DFT results

Formula & Space group & Case & expt. & Method & Remark & Result \\
\hline
tetragonal Ba2TaVO6 & I4/mmm & temperature: 300, grain: 50 & - & HSE06 hybrid DFT & without scattering by spins & phonon thermal conductivity in the direction of highest conductivity at 300 K from HSE06 Boltzmann transport calculations 8.11 W m-1 K-1; directionally averaged lattice thermal conductivity κ_L of the isotopically pure crystal at 300 K from the HSE06 phonon BTE 7.59 W m-1 K-1; BTE-calculated a-axis lattice thermal conductivity κ_L at T = 300 K at the HSE06 level 8.11 W m-1 K-1; b-axis lattice thermal conductivity at 300 K (HSE06, phonon BTE) 8.11 W m-1 K-1; lattice thermal conductivity along the c axis at 300 K (BTE, HSE06) 6.48 W m-1 K-1 \\
ZrCuSiAs-type LaZnAsO & P4/nmm & temperature: 300 & - & HSE06 hybrid DFT & - & phonon thermal conductivity in the direction of highest conductivity at 300 K from HSE06 Boltzmann transport calculations 7.62 W m-1 K-1; directionally averaged lattice thermal conductivity κ_L of the isotopically pure crystal at 300 K from the HSE06 phonon BTE 6.11 W m-1 K-1; proportion of heat-carrying phonon scattering due to 4-phonon interactions at 300 K (Peierls-Boltzmann equation, HSE06 hybrid functional) 6.0 %; phonon mean free path at 50% cumulative lattice thermal conductivity at 300 K (BTE, HSE06) 20.2 nm; BTE-calculated a-axis lattice thermal conductivity κ_L at T = 300 K at the HSE06 level 7.62 W m-1 K-1; b-axis lattice thermal conductivity at 300 K (HSE06, phonon BTE) 7.62 W m-1 K-1 \\
monoclinic KMgAlAs2 & P2/m & temperature: 300 & - & HSE06 hybrid DFT & - & phonon thermal conductivity in the direction of highest conductivity at 300 K from HSE06 Boltzmann transport calculations 6.45 W m-1 K-1; directionally averaged lattice thermal conductivity κ_L of the isotopically pure crystal at 300 K from the HSE06 phonon BTE 4.38 W m-1 K-1; proportion of heat-carrying phonon scattering due to 4-phonon interactions at 300 K (Peierls-Boltzmann equation, HSE06 hybrid functional) 12.6 %; phonon mean free path at 50% cumulative lattice thermal conductivity at 300 K (BTE, HSE06) 26.4 nm; BTE-calculated a-axis lattice thermal conductivity κ_L at T = 300 K at the HSE06 level 4.77 W m-1 K-1; b-axis lattice thermal conductivity at 300 K (HSE06, phonon BTE) 6.45 W m-1 K-1 \\
anatase-type zirconia & I41/amd & temperature: 300, grain: 20 & ZrO2 (phase not stated): thermal conductivity 2 W/(m K) (typical value) & HSE06 hybrid DFT & - & phonon thermal conductivity in the direction of highest conductivity at 300 K from HSE06 Boltzmann transport calculations 19.02 W m-1 K-1; directionally averaged lattice thermal conductivity κ_L of the isotopically pure crystal at 300 K from the HSE06 phonon BTE 16.01 W m-1 K-1; proportion of heat-carrying phonon scattering due to 4-phonon interactions at 300 K (Peierls-Boltzmann equation, HSE06 hybrid functional) 10.0 %; phonon mean free path at 50% cumulative lattice thermal conductivity at 300 K (BTE, HSE06) 30.5 nm; BTE-calculated a-axis lattice thermal conductivity κ_L at T = 300 K at the HSE06 level 19.02 W m-1 K-1; b-axis lattice thermal conductivity at 300 K (HSE06, phonon BTE) 19.02 W m-1 K-1 \\
trigonal BaMnTeO6 & P312 & temperature: 300 & - & HSE06 hybrid DFT & without scattering by spins & phonon thermal conductivity in the direction of highest conductivity at 300 K from HSE06 Boltzmann transport calculations 10.27 W m-1 K-1; directionally averaged lattice thermal conductivity κ_L of the isotopically pure crystal at 300 K from the HSE06 phonon BTE 8.47 W m-1 K-1; BTE-calculated a-axis lattice thermal conductivity κ_L at T = 300 K at the HSE06 level 10.27 W m-1 K-1; b-axis lattice thermal conductivity at 300 K (HSE06, phonon BTE) 10.27 W m-1 K-1; lattice thermal conductivity along the c axis at 300 K (BTE, HSE06) 4.56 W m-1 K-1 \\
Tl2BaTe2 & R-3m & temperature: 300 & - & HSE06+D3 & - & phonon thermal conductivity in the direction of highest conductivity at 300 K from HSE06 Boltzmann transport calculations 1.01 W m-1 K-1; directionally averaged lattice thermal conductivity κ_L of the isotopically pure crystal at 300 K from the HSE06 phonon BTE 0.92 W m-1 K-1; proportion of heat-carrying phonon scattering due to 4-phonon interactions at 300 K (Peierls-Boltzmann equation, HSE06 hybrid functional) 11.0 %; phonon mean free path at 50% cumulative lattice thermal conductivity at 300 K (BTE, HSE06) 8.4 nm; BTE-calculated a-axis lattice thermal conductivity κ_L at T = 300 K at the HSE06 level 0.87 W m-1 K-1; b-axis lattice thermal conductivity at 300 K (HSE06, phonon BTE) 0.87 W m-1 K-1 \\
ZnHfN2 & P3m1 & - & - & HSE06 hybrid DFT & - & phonon thermal conductivity in the direction of highest conductivity at 300 K from HSE06 Boltzmann transport calculations 10.59 W m-1 K-1; HSE06 isotope effect P = κ_pure/κ_nat − 1 on the lattice thermal conductivity at 300 K 1.43 % \\
monoclinic aluminum niobate & - & temperature: 300 & thermal conductivity 2 W/(m K) (polycrystal, 90.6% dense, 298 K, laser flash with DSC heat capacity) & HSE06 hybrid DFT & - & phonon thermal conductivity in the direction of highest conductivity at 300 K from HSE06 Boltzmann transport calculations 21.73 W m-1 K-1; directionally averaged lattice thermal conductivity κ_L of the isotopically pure crystal at 300 K from the HSE06 phonon BTE 17.40 W m-1 K-1; proportion of heat-carrying phonon scattering due to 4-phonon interactions at 300 K (Peierls-Boltzmann equation, HSE06 hybrid functional) 3.1 %; phonon mean free path at 50% cumulative lattice thermal conductivity at 300 K (BTE, HSE06) 75.2 nm; BTE-calculated a-axis lattice thermal conductivity κ_L at T = 300 K at the HSE06 level 15.08 W m-1 K-1; b-axis lattice thermal conductivity at 300 K (HSE06, phonon BTE) 21.73 W m-1 K-1 \\